Computed values

Cs2TcBr5F (I4mm) by r²SCAN+rVV10 => m_n* parallel to the (001) plane 15 m_0
Si0.6Ca0.29Mg0.11O0.594N0.67 glass by r²SCAN+rVV10 (remark: a learned potential made the glass) => mass density 2.905 g cm⁻³, modulus of elasticity 123.914 GPa, mean cationic coordination number ⟨CN⟩ 4.643, avg. bond length 2.024 Å, E_form -2.107 eV/atom
Ta5W4B2 (Cmmm) by r2SCAN meta-GGA => shear modulus G 139 GPa, modulus of elasticity 357 GPa
Ti2NiRuSb2 (I-42d), conduction electrons by HSE06+SOC => (S²σ/τ)_max at room temperature 7.4 ×10¹⁰ W/(m K² s), (S²σ/τ)_max at T = 600 K 20 ×10¹⁰ W/(m K² s), (S²σ/τ)_max at T = 900 K 34 ×10¹⁰ W/(m K² s)
AgO (I41/a) by r2SCAN meta-GGA => high-frequency dielectric constant ε_∞ 17.7, phonon contribution to the static permittivity 3.97, real part of the refractive index 4.21, refractive index anisotropy (Δn) 1.394, optical reflectivity at photon energies below E_g 0.379, electronic polarizability 5.44 Å³ per formula unit
Hf2Ti2In2AlGa (Pmm2), 2 + 2 superlattice by DFT (PBEsol) => volume per atom 18 A^3/atom
Ba2Au3InGe4 (P-4m2) by r2SCAN meta-GGA => interband ε_2 at 0.5 eV 62, interband ε_2 at 0.75 eV 39, interband ε_2 at 1 eV 22, interband ε_2 at 1.25 eV 18, interband ε_2 at 1.5 eV 14, interband ε_2 at 2 eV 18
Ta2Cu (I4/mcm) by EAM (force field) => incompressibility 155 GPa
europium(II) chloride (100) surface (Pnma), outermost layer Cl, subsurface Cl and 2 Eu by r²SCAN+rVV10 => vertical relaxation of surface chlorine (negative towards the centre of the slab) -0.27 Å
CsOH·2H2O (Pca21), lithium interstitial defect by r²SCAN with HSE06 band edges (remark: further charges may be stable) => number of unpaired electrons in the +1 charge state 0.00, number of unpaired electrons in the 0 charge state 1
Ca3Ge2As4 (P21/c) by r2SCAN meta-GGA => E_above_hull 0.0 meV per atom, cohesive energy 3.77 eV/atom, ρ 4.24 g cm⁻³
MgYSc (P4/nmm) by r2SCAN meta-GGA => E_form 0.0 eV/atom
LaIr2Si2 (I4/mmm) by r2SCAN meta-GGA => computed bandgap 0.0 eV [expt.: LaIr2Si2 (P4/nmm): band gap = 0 eV (a metal, no gap)]
Sr2Ag2TeSeF2 (P4mm) by r2SCAN meta-GGA => stiffness coefficient c11 103 GPa, stiffness coefficient c12 30.5 GPa, stiffness coefficient c13 42.0 GPa, stiffness coefficient c33 67.0 GPa, stiffness coefficient c44 29.8 GPa, stiffness coefficient c66 22.7 GPa
hexagonal silicon nitride (10-10)/tungsten carbide (10-11) junction by r²SCAN+rVV10 (remark: this method missed its lab check) => film electronic permittivity (out-of-plane) 4.01
RhSbS (Pbca) by r2SCAN meta-GGA => E_above_hull 7 meV per atom, cohesive energy 4.32 eV/atom, ρ 7.51 g cm⁻³, formation energy per atom including spin-orbit coupling -0.665 eV/atom [expt.: RhSbS (pyrite-type derivative): density = 7.79 g/cm³ (298 K, ordered, X-ray density)]